First-principles data

Compound & Space group & System & Functional & Remark & Result & measured \\
\hline
tetragonal Pd₉GaSn₂ & P4/mmm & - & DFT (r2SCAN) & metallic, and in good metals electrons carry most of the heat & B/G 3.51; vl 4.56 km s⁻¹; transverse speed of sound 2.07 km s⁻¹; mean sound speed 2.34 km s⁻¹; Debye characteristic temperature 279 K; lower limit of lattice thermal conductivity 0.78 W/(m K) & - \\
orthorhombic Ca₂NiIn₃ & Pmm2 & - & DFT (r2SCAN) & - & real relative permittivity (n² − k²) at 633 nm -7.2; imaginary dielectric function ε2(633 nm) 20 & - \\
Sc8As4S3 & C2/m & - & phonons alone in r²SCAN, at 300 K & - & electronic mean free path ℓ at room temperature calculated with r²SCAN 5.9 nm & - \\
Zr3C & R-3c & - & MACE-MPA-0 (machine-learned potential) & - & heat of formation -0.41 eV per atom & - \\
tetragonal Sc₃Pd₂ & P4/mbm & - & DFT (r2SCAN) & - & ε2^inter(3 eV) 8.9; ε2^inter(5 eV) 8.8 & - \\
monoclinic RbKTlCl₃ & P2₁/m & - & r²SCAN+rVV10 & - & E_above_hull 43 meV per atom; cohesive energy 3.23 eV per atom; density 3.75 g/cm³; spin-orbit-corrected formation energy per atom -1.858 eV per atom & - \\
Ca2CuGa6 & P-3m1 & - & DFT (r2SCAN) & - & bare conduction-electron plasma energy Ep 5.44 eV; minimum unscreened ħω_p over polarizations 4.69 eV; lowest bulk plasmon energy 13.60 eV; localised surface plasmon Q factor (−ε1/ε2) for 633 nm light 0.82; fraction of incident sunlight absorbed by an opaque specimen 29 %; light transmittance τv of a 10 nm layer 25 % & - \\
monoclinic K₃Ag₂AuAs₂ & P2/c & - & PET-OMat-S (machine-learned potential) & - & average volume per atom 28.9 Å³/atom & - \\
Sr3Ga5 & Cmcm & - & DFT (r2SCAN) & - & free-carrier plasma frequency 2.64 eV; RMS Fermi velocity 4.98 ×10⁵ m/s; λ × ρ0 36.2 ×10⁻¹⁶ Ω m²; smallest intraband plasma frequency 1.94 eV; maximum Drude plasma frequency 3.50 eV; product of bulk resistivity and mean free path (ρ0λ) along the optimal axis 20.3 ×10⁻¹⁶ Ω m² & - \\
monoclinic C₁₇H₁₂O₃S & P2₁ & - & r²SCAN+rVV10 & - & b-axis hole effective mass 7.0 m₀; hole effective mass at 12° from the c axis 41 m₀ & - \\
Ti₂CS MAX phase & - & - & PBE0 & - & isotropic modulus of rigidity 140 GPa; tensile modulus (isotropic) 341 GPa; ν_iso 0.215; c11 352 GPa; c12 128 GPa; c13 109 GPa & shear modulus = 125 GPa (hexagonal 211 MAX phase, ceramic, 300 K, ultrasonic echo-pulse), Young's modulus = 290 GPa (211 MAX phase), Poisson's ratio = 0.16 (ultrasonic pulse-echo sound velocities) \\
tetragonal LiAgIn₂Se₄ & I4̄ & +2% biaxial strain in the (100) plane & PET-MAD-S 1.6 (machine-learned potential) & - & strain energy per atom 2.483 meV per atom; mean biaxial stress (tension positive) 0.726 GPa & - \\